Computed values

Calculations on LaSc3 [Cmmm] with r2SCAN yield a lowest optical phonon at the zone centre (negative if imaginary) of 66.25 cm⁻¹.
Calculations on Ag1 Au1 Ba1 Se2 [Cmme, No. 67] with r²SCAN+rVV10 yield a shear modulus of 17.1 GPa, a Young's modulus of 46.4 GPa, a Poisson ratio of 0.36, a density of 7.93 g/cm³, a hydrostatic bulk modulus of 53.1 GPa and a universal anisotropy index of 1.8.
With r²SCAN with spin–orbit coupling, we obtain for electron transport in As2 B1 K3 [C2/c, No. 15] a Seebeck coefficient at 300 K (doping 1e+18 per cm³) of -551 μV/K, a Seebeck coefficient at 300 K (doping 1e+19 per cm³) of -355 μV/K, a Seebeck coefficient at 300 K (doping 1e+20 per cm³) of -175 μV/K and a Seebeck coefficient at 300 K (doping 1e+21 per cm³) of -55 μV/K.
With r2SCAN, we obtain for BaMg9Al3 [C2/m] a reflectance (450 nm) of 79 %, a reflectance (550 nm) of 78 %, a reflectance (633 nm) of 78 % and a reflectance (650 nm) of 78 %.
Calculations on KNa4I5 [Immm] with r²SCAN+rVV10 yield a theoretical band gap of 4.35 eV.
With r2SCAN, we obtain for Ca3 Pd1 Pt2 [Cmmm, No. 65] a states at the Fermi level of 0.26 per eV per atom.
Calculations on ZnPt3O6 [Cmmm] with r2SCAN yield an elastic constant (C44) of 18.0 GPa, an elastic constant (C55) of 70.6 GPa and an elastic constant (C66) of 126 GPa.
With HSE06, we obtain for Cd3MgSeTe3 [R3m] a theoretical band gap of 1.34 eV.
Calculations on potassium metavanadate [Pbcm, No. 57] with r²SCAN shifted to the HSE06 gap yield an onset of direct absorption at 1 per μm of 4.68 eV, a theoretical onset above band gap of 0.02 eV, an onset of direct absorption at 10 per μm of 4.79 eV, a direct absorption at 589 nm of 0.00 per μm and an efficiency of an ideal solar cell 0.5 μm thick by direct absorption of 0.0 %.
Calculations on a (100)-oriented surface of Nb2 Si1 [I4/mcm, No. 140] (9.2 Å film) with r2SCAN yield a density of states within about 0.2 eV of the Fermi level of 0.779 states/eV per atom.
With BEEF-vdW, we obtain for Ti2Nb4NiRu5 [I4/mmm] an energy of formation of -0.37 eV/atom.
Calculations on Sc4 Zr5 [I4/mmm, No. 139] with r2SCAN yield a resistivity times mean free path along worst axis of 16.3 ×10⁻¹⁶ Ω m².
Calculations on C4HN5 [P21/c, No. 14] (+1.6% biaxial strain in the (010) plane) with HSE06+D3(BJ) yield a theoretical smallest direct gap of 5.237 eV.
Calculations on the (012) surface of SmGdCrNiSi4 [Pmmn] with r2SCAN yield a work function of 2.99 eV.
With r²SCAN+rVV10, we obtain for Nb1 Ru1 S4 [P-1, No. 2] an energy of formation of -0.90 eV/atom.
With r²SCAN+rVV10 shifted to the HSE06 gap, we obtain for As1 Au1 Cs1 Rb1 [P21/m, No. 11] a refractive index at long wavelengths of 2.61, an electronic permittivity of 6.82, a refractive index at 589 nm of 3.20, a birefringence at long wavelengths of 0.457, a birefringence at 589 nm of 0.994 and an onset of direct absorption at 1 per μm of 1.61 eV.
With r²SCAN+U+rVV10, we obtain for Cs2NaMoBr6 [Fm-3m] a shear modulus of 13 GPa and a Young's modulus of 33 GPa.
Calculations on 1L-MoxW1−xSe2 (x = 0.75)/1L-BiClTe with r²SCAN+rVV10 yield a binding energy of 13.8 meV/Å², a spacing of 3.67 Å and an interface dipole of 0.00620 eV.
With r2SCAN, we obtain for Au5 Ca1 Zn2 [Immm, No. 71] a plasma frequency of 5.58 eV, a rms Fermi velocity of 8.57 ×10⁵ m/s, a resistivity times mean free path of 14.4 ×10⁻¹⁶ Ω m², a lowest plasma frequency of 4.57 eV, a highest plasma frequency of 6.41 eV and a resistivity times mean free path along best axis of 11.1 ×10⁻¹⁶ Ω m².
Calculations on NaLuTe2 [R-3m] with PBEsol yield an energy of formation of -1.24 eV/atom.
Calculations on NaAgSn2Cl6 [R3] with r²SCAN+rVV10 yield an energy above hull of 39 meV/atom, a cohesive energy of 3.17 eV/atom, a density of 3.49 g/cm³ and a formation energy with spin-orbit coupling of -1.253 eV/atom.
Calculations on RbTl2F8 [C2/m] with r2SCAN yield a field gradient Vzz (Rb) of 2.05 ×10²¹ V/m², a field gradient's asymmetry (Rb) of 0.34, a quadrupole coupling size (Rb) of 6.62 MHz, a highest NQR line (Rb) of 3.37 MHz, a field gradient Vzz (Tl) of -17.5 ×10²¹ V/m² and a field gradient's asymmetry (Tl) of 0.76.
Calculations on Ca1 Cu1 O7 P2 [P21/c, No. 14] with r²SCAN+U yield a Curie Weiss temperature of -0.54 K.
Calculations on mercury(II) tungstate [Cmcm, No. 63] with PBEsol (remark: without LO-TO splitting) yield a top optical phonon of 899 cm-1. As measured, HgWO4 (C2/c) has a highest zone-centre phonon of 924 cm⁻¹ (powder, Raman scattering at ambient pressure).